Computed values

Crystal & Symmetry & Theory & Result & experimental value \\
\hline
Pt4Si & P4/nmm & r2SCAN meta-GGA & mean atomic volume 15.4 Å^3/atom & - \\
Cs2Ti2O5 & C2/m & HSE06 hybrid DFT & mean atomic volume 18.1 Å^3/atom & - \\
La2Pt6Au & R-3m & r2SCAN meta-GGA & bulk modulus 168 GPa & - \\
CdTe & - & PBE+D4 & mean atomic volume 34.6 Å^3/atom & volume = 34.01 Å³/atom (diffraction) \\